Calculated properties

formula  space group  functional  result  expt.
Ag2GeMnSe4  Pmn2_1  hybrid DFT (HSE06)  high-frequency dielectric constant 6.69; RI 2.59; Δn 0.104; reflectance R (hν < Eg) 0.196; electronic polarizability 31.2 Å³ per formula unit  -
Ba2BiO6Y  R-3  hybrid DFT (HSE06)  high-frequency dielectric constant 4.11; RI 2.03; Δn 0.015; reflectance R (hν < Eg) 0.115; electronic polarizability 19.3 Å³ per formula unit  -
Cu2LaO2Te2Y  P4mm  hybrid DFT (HSE06)  high-frequency dielectric constant 7.34; RI 2.71; Δn 0.187; reflectance R (hν < Eg) 0.212; electronic polarizability 25.4 Å³ per formula unit  -
Rb3Nb(O2)4 (rubidium tetraperoxoniobate)  I-42m  DFT (r2SCAN)  high-frequency dielectric constant 2.67; lattice contribution to the permittivity ε_latt 5.48; RI 1.63; Δn 0.001; reflectance R (hν < Eg) 0.058; electronic polarizability 17.1 Å³ per formula unit  -
double perovskite La2LiO6Ta  -  DFT (r2SCAN)  high-frequency dielectric constant 4.42; lattice contribution to the permittivity ε_latt 26.1; RI 2.10; Δn 0.043; reflectance R (hν < Eg) 0.126; electronic polarizability 16.4 Å³ per formula unit  -
S2Sb2Se  R-3m  r²SCAN and r²SCAN+rVV10  high-frequency dielectric constant 17.4; lattice contribution to the permittivity ε_latt 176; RI 4.17; Δn 1.339; reflectance R (hν < Eg) 0.376; electronic polarizability 25.5 Å³ per formula unit  -
KF  Fm-3m  RPBE  high-frequency dielectric constant 1.88  electronic permittivity = 1.85 (square of refractive index)
scheelite-type lanthanum orthoarsenate  -  DFT (r2SCAN)  high-frequency dielectric constant 3.73; lattice contribution to the permittivity ε_latt 10.8; RI 1.93; Δn 0.016; reflectance R (hν < Eg) 0.101; electronic polarizability 9.10 Å³ per formula unit  -
Sb2O3  Pccn  r²SCANh  high-frequency dielectric constant 4.54; minimum optical phonon frequency at q = 0 12 1/cm; highest zone-centre phonon wavenumber with the longitudinal-optical (LO) correction 740 1/cm  -
P2Pt3S8  P-3m1  r²SCAN and r²SCAN+rVV10  high-frequency dielectric constant 6.07; lattice contribution to the permittivity ε_latt 0.62; RI 2.46; Δn 0.018; reflectance R (hν < Eg) 0.178; electronic polarizability 46.1 Å³ per formula unit  -
C12H24CaCl2N6O7  C2  hybrid DFT (HSE06)  high-frequency dielectric constant 2.49; RI 1.58; Δn 0.110; reflectance R (hν < Eg) 0.050; electronic polarizability 39.1 Å³ per formula unit  -
Ag2CeCl8Rb  P-1  r²SCAN+rVV10 shifted to the HSE06 gap  high-frequency dielectric constant 18.4; n(589 nm) 1.74; static electronic birefringence 4.751; Δn(589 nm) 1.091; direct absorption onset at α = 1 μm⁻¹ 0.44 eV; theoretical absorption onset relative to the band gap 0.01 eV  -
La3YSc4O12  Pm  DFT (r2SCAN)  high-frequency dielectric constant 4.56; lattice contribution to the permittivity ε_latt 24.1; RI 2.14; Δn 0.046; reflectance R (hν < Eg) 0.131; electronic polarizability 33.9 Å³ per formula unit  -
β-vanadia  -  hybrid DFT (HSE06)  high-frequency dielectric constant 5.39; RI 2.32; Δn 0.461; reflectance R (hν < Eg) 0.158; electronic polarizability 11.1 Å³ per formula unit  V2O5 (Pmmn): electronic permittivity = 4, refractive index = 2.42
LaBiO2S  P21/m  DFT (r2SCAN)  high-frequency dielectric constant 5.91; lattice contribution to the permittivity ε_latt 22.2; RI 2.43; Δn 0.116; reflectance R (hν < Eg) 0.174; electronic polarizability 15.1 Å³ per formula unit  -
Al3As2CuSe2  P-4m2  hybrid DFT (HSE06)  high-frequency dielectric constant 7.19; RI 2.68; Δn 0.008; reflectance R (hν < Eg) 0.209; electronic polarizability 28.6 Å³ per formula unit  -
KNiCl3 (potassium trichloronickelate(II))  P6_3cm  hybrid DFT (HSE06)  high-frequency dielectric constant 2.88; RI 1.70; Δn 0.101; reflectance R (hν < Eg) 0.067; electronic polarizability 11.1 Å³ per formula unit  -
wurtzite-derived Mg2SbN3  Cmc21  hybrid DFT (HSE06)  high-frequency dielectric constant 4.74; RI 2.18; Δn 0.089; reflectance R (hν < Eg) 0.137; electronic polarizability 10.7 Å³ per formula unit  -
HfMnN3Sr  P2_1/m  hybrid DFT (HSE06)  high-frequency dielectric constant 6.73; RI 2.59; Δn 0.653; reflectance R (hν < Eg) 0.197; electronic polarizability 14.3 Å³ per formula unit  -
NaPO3 (sodium metaphosphate)  P-1  DFT (r2SCAN)  high-frequency dielectric constant 2.30; lattice contribution to the permittivity ε_latt 2.84; RI 1.51; Δn 0.032; reflectance R (hν < Eg) 0.042; electronic polarizability 4.53 Å³ per formula unit  NaPO3 (amorphous): refractive index = 1.484 (at 589.3 nm, melt-quenched metaphosphate glass, nominal composition)
BiInO3 (bismuth indate)  Pna2_1  hybrid DFT (HSE06)  high-frequency dielectric constant 5.14; RI 2.27; Δn 0.089; reflectance R (hν < Eg) 0.150; electronic polarizability 9.79 Å³ per formula unit  -
Na2Ir(OH)6  P-1  hybrid DFT (HSE06)  high-frequency dielectric constant 2.92; RI 1.71; Δn 0.104; reflectance R (hν < Eg) 0.069; electronic polarizability 12.4 Å³ per formula unit  -
cubic perovskite rubidium manganese trifluoride  -  r²SCAN+U and HSE06  high-frequency dielectric constant 2.26; lattice contribution to the permittivity ε_latt 5.61; RI 1.50; Δn 0.000; reflectance R (hν < Eg) 0.041; electronic polarizability 5.40 Å³ per formula unit  electronic permittivity = 2.09 (single crystal, infrared reflectivity at room temperature), refractive index = 1.483
C4H8Cl2NpO3  C2/c  hybrid DFT (HSE06)  high-frequency dielectric constant 2.82; RI 1.68; Δn 0.190; reflectance R (hν < Eg) 0.064; electronic polarizability 19.2 Å³ per formula unit  -
CuLaSe3Sr  Cmcm  hybrid DFT (HSE06)  high-frequency dielectric constant 6.27; RI 2.50; Δn 0.151; reflectance R (hν < Eg) 0.184; electronic polarizability 23.8 Å³ per formula unit  -
FLuS  R-3m  hybrid DFT (HSE06)  high-frequency dielectric constant 4.36; RI 2.09; Δn 0.011; reflectance R (hν < Eg) 0.124; electronic polarizability 6.92 Å³ per formula unit  -
Mg2Se4Si  I-42m  hybrid DFT (HSE06)  high-frequency dielectric constant 4.59; RI 2.14; Δn 0.001; reflectance R (hν < Eg) 0.132; electronic polarizability 24.2 Å³ per formula unit  -
Cs2K2O5Te  P4_2/mnm  DFT (r2SCAN)  high-frequency dielectric constant 2.93; lattice contribution to the permittivity ε_latt 6.08; RI 1.71; Δn 0.047; reflectance R (hν < Eg) 0.069; electronic polarizability 18.9 Å³ per formula unit  -
pyrite-type stannic oxide  Pa-3  DFT (r2SCAN)  high-frequency dielectric constant 4.77; lattice contribution to the permittivity ε_latt 16.1; RI 2.18; Δn 0.000; reflectance R (hν < Eg) 0.138; electronic polarizability 4.41 Å³ per formula unit  SnO2 (P42/mnm): electronic permittivity = 4.1 (approximate value); SnO2 (cassiterite (tetragonal), P42/mnm): size of the birefringence = 0.096; SnO2 (cassiterite, P42/mnm): refractive index = 1.9968 (at 589 nm)
Na3YBr6 (sodium yttrium bromide)  P2_1/c  hybrid DFT (HSE06)  high-frequency dielectric constant 3.03; RI 1.74; Δn 0.011; reflectance R (hν < Eg) 0.073; electronic polarizability 27.6 Å³ per formula unit  -
BaS4Ti  C2/c  hybrid DFT (HSE06)  high-frequency dielectric constant 5.11; RI 2.26; Δn 0.226; reflectance R (hν < Eg) 0.150; electronic polarizability 22.7 Å³ per formula unit  -
Dy2V2O7  Fd-3m  r²SCAN+U and HSE06  high-frequency dielectric constant 5.53; lattice contribution to the permittivity ε_latt 152; RI 2.35; Δn 0.000; reflectance R (hν < Eg) 0.163; electronic polarizability 17.9 Å³ per formula unit  -